Calculated properties

DFT (r2SCAN) gives AuNa2O2Rb (Pnnm) an average ħω_LO of 24 meV.

r2SCAN+rVV10 gives MgSn4Te5 (R-3m) a distance between the nearest magnesium and tellurium atoms of 3.02 angstrom and a distance between the nearest tin and tellurium atoms of 3.14 angstrom.

DFT (r2SCAN) gives Co-B-Fe metallic glass (27 at.% B and 15 at.% Fe, balance Co) (remark: a learned potential made the glass) a density (d) of 7.948 g/cm³, an average CN of 12.085, an avg. bond length of 2.381 angstrom and an energy of formation from the elements of -0.013 eV atom⁻¹.

PBE+D3 gives spinel CdCr2O4 an ω_max(Γ) with LO-TO splitting of 659 1/cm.

DFT-PBEsol gives Au2Zn3 (100) (Fdd2) (6.9 Å film) an electron work function of 4.73 eV.

DFT (r2SCAN) predicts that Au7Ca2Zn2 (C2/m) has a real part of the dielectric function at 633 nm of -14 and an optical dielectric constant (imaginary part, 633 nm) of 11.

DFT (r2SCAN) gives Co10FeMn4Si5 (R-3m) an average Mn Bader charge of 0.62 e, an average Fe Bader charge of 0.47 e, an average Co Bader charge of -0.36 e and an average Si Bader charge of 0.13 e.

DFT (r2SCAN) predicts that a film with its surfaces parallel to the (100) planes of HgSe2Zn (about 11 Å thick ({10-10} on the underlying hexagonal axes), with Te for the outermost Se) has an electron affinity (EA) of 4.24 eV.

r2SCAN with HSE06 band edges predicts that AlGaSb2 (110) covered by PdGe (remark: this method failed a lab check: a barrier's change between two contacts on one III–V crystal; this method failed a lab check: a barrier's change between two nitrides or other such compounds on Si or Ge) has an n-type barrier height of 0.54 eV and a p-type barrier height of 0.31 eV.

G₀W₀@r2SCAN gives Mo3Ta (Fm-3m) an excited-electron lifetime at 2 eV from one-shot GW of 16.2 fs, an electron inelastic mean free path λ at 2 eV in the G0W0 approximation of 7.2 nm, an electron inelastic mean free path λ at 5 eV in the G0W0 approximation of 1.2 nm, a quasihole lifetime at 2 eV from one-shot GW of 10.2 fs and a G0W0 hole inelastic mean free path at 2 eV of 4.5 nm.

r2SCAN+rVV10 with HSE06 band edges gives the point defect H_i in Hf2S6Te (C2/m) a (−1/+1) charge transition level above the VBM of 1.30 eV and a (−1/+1) charge transition level below the CBM of 0.45 eV.

r2SCAN with spin–orbit coupling predicts that CeCsCuS3 (Cmcm) (remark: The undoped crystal's own electrons and holes change the coefficient by 10 μV/K or more up to 10¹⁸ per cm³ at 600 K and up to 10¹⁹ at 900 K, and the second set's often at heavier doping and lower temperature too. Those values hang on the gap, and on giving electrons and holes the same relaxation time. r2SCAN usually makes a gap too narrow) has a 600 K thermoelectric power (TEP) without doping of 622 μV K⁻¹ and a 900 K thermoelectric power (TEP) without doping of 439 μV K⁻¹.

DFT (r2SCAN) gives Al4Co2NiPt (R-3m) an interband part of Im ε(ω) at a photon energy of 3 eV of 13 and an interband part of Im ε(ω) at a photon energy of 5 eV of 8.4.

r2SCAN+U predicts that Fe3O14P4Zn (P21/c) has a principal EFG component V_zz at the Zn site of -3.78 ×10²¹ V/m², an asymmetry parameter η of the Zn EFG tensor of 0.86, a modulus of the zinc nuclear quadrupole coupling e²Qq/h of 11.2 MHz and a highest-frequency Zn NQR line of 3.02 MHz.

DFT (r2SCAN) predicts that AlF9K3Li2 (P-3m1) has a principal EFG component V_zz at the Li site of -0.01 ×10²¹ V/m² and a principal EFG component V_zz at the Al site of 0.00 ×10²¹ V/m².

DFT (r2SCAN) gives HfTi2Pt4Sb4 (I-42m) (at 300 K) a median mean free path of heat-carrying phonons of 120 nm, a thermal-conductivity-weighted median phonon group velocity of 2.1 km s⁻¹ and a κ-weighted median phonon relaxation time of 48 ps.

r2SCAN+rVV10 predicts that Rb2SnTe2Se (P-1) has an electron effective mass along an axis tilted 20 degrees from [01−1] of 0.90 mₑ, an effective mass of electrons at an angle of 16° to the crystallographic b axis of 1.4 mₑ and a m_n* at 11° to the bc-plane normal of 4.9 mₑ.

Stillinger-Weber (force field) predicts that Cd6SSe2Te3 (Pmm2) (remark: without LO-TO splitting) has a maximum zone-center phonon frequency (no LO-TO splitting) of 350 1/cm.

DFT (r2SCAN) gives Mo5Nb2W5 (P2/m) (1 + 1 superlattice) a volume of 16.1 A^3/atom.

DFT (r2SCAN) predicts that Ca2Ge3Zn5 (P-4m2) has a distance between the nearest zinc and germanium atoms of 2.47 angstrom, a nearest-neighbour spacing d(Zn–Zn) of 2.54 angstrom, a nearest-neighbour spacing d(Ge–Ge) of 2.60 angstrom and a distance between the nearest calcium and zinc atoms of 3.23 angstrom.

HSE06 with spin–orbit coupling gives electrons in the conduction band of PdS3Sn (C2/m) a Seebeck coefficient at room temperature and a carrier concentration of 1e+18 cm⁻³ of -466 μV K⁻¹, a Seebeck coefficient at room temperature and a carrier concentration of 1e+19 cm⁻³ of -272 μV K⁻¹, a Seebeck coefficient at room temperature and a carrier concentration of 1e+20 cm⁻³ of -107 μV K⁻¹ and a Seebeck coefficient at room temperature and a carrier concentration of 1e+21 cm⁻³ of -36 μV K⁻¹.

DFT (r2SCAN) gives GaNiSr (C2/m) an interband part of Im ε(ω) at a photon energy of 0.5 eV of 73, an interband part of Im ε(ω) at a photon energy of 0.75 eV of 51, an interband part of Im ε(ω) at a photon energy of 1 eV of 28, an interband part of Im ε(ω) at a photon energy of 1.25 eV of 20, an interband part of Im ε(ω) at a photon energy of 1.5 eV of 17 and an interband part of Im ε(ω) at a photon energy of 2 eV of 15.

r2SCAN+rVV10 with HSE06 band edges predicts that N on Se's site in GaSe (P-6m2) (site 2i at 2/3 1/3 0.15) has an unpaired-electron count n_unp at a net charge of 0 of 1 and an unpaired-electron count n_unp at a net charge of -1 of 0.00.

r2SCANh predicts that Ni2Si (Pnma) has a volume of 10.6 A^3/atom. Measurements on Ni2Si (Pnma) find a volume of 10.92 Å³/atom (diffraction).

DFT (r2SCAN) predicts that B9Cs2HgSe9 (P-1) has a modulus of rigidity (G) of 4.7 GPa, an elastic modulus of 12.4 GPa, a Poisson coefficient of 0.33, a theoretical density of 3.89 g/cm³, a hydrostatic bulk modulus of 9.5 GPa and a universal anisotropy of 2.8.

DFT (r2SCAN) gives La2AlGe2 (C2/c) an average La Bader charge of 1.31 e, an average Al Bader charge of 0.51 e and an average Ge Bader charge of -1.56 e.

DFT (r2SCAN) gives BeGeLi2S4 (I-42m) a volume of 18.1 A^3/atom.

r2SCAN+rVV10 predicts that CoAlCrBSe6 (P-1) has a largest site-resolved magnetic moment of 2.83 μ_B, a magnetic polarization J of 0.00 T and a FM stabilisation energy against the most favourable competing order of -6 meV per magnetic atom.

DFT (r2SCAN) predicts that Ir2Mg2PtY3Zn (Amm2) has a wavelength of the dip in R(λ) of 520 nm and a R at the reflectance dip of 52 %.

r2SCAN+rVV10 predicts that chalcocyanite (CuO4S) has an a-axis length of 8.380 angstrom, a lattice parameter b of 6.604 angstrom and a c lattice constant of 4.823 angstrom. Experimentally, it has a = 8.396, b = 6.676, c = 4.827 Å (single crystal, 100 K, single-crystal X-ray diffraction, on the paper's own axes).

DFT (r2SCAN) predicts that SScTe3Tl2Y (Pm) has a theoretical density of 6.327 g/cm³, a mean nearest-neighbour distance of 2.948 angstrom, an a-axis length of 7.346 angstrom, a lattice parameter b of 4.248 angstrom, a c lattice constant of 8.463 angstrom and a cell angle beta (conventional cell) of 107.9 deg.

DFT (r2SCAN) gives the (0001) surface of Cs2Rb2NaSnWO3F9 (R3m) a surface energy of 0.26 J m-2.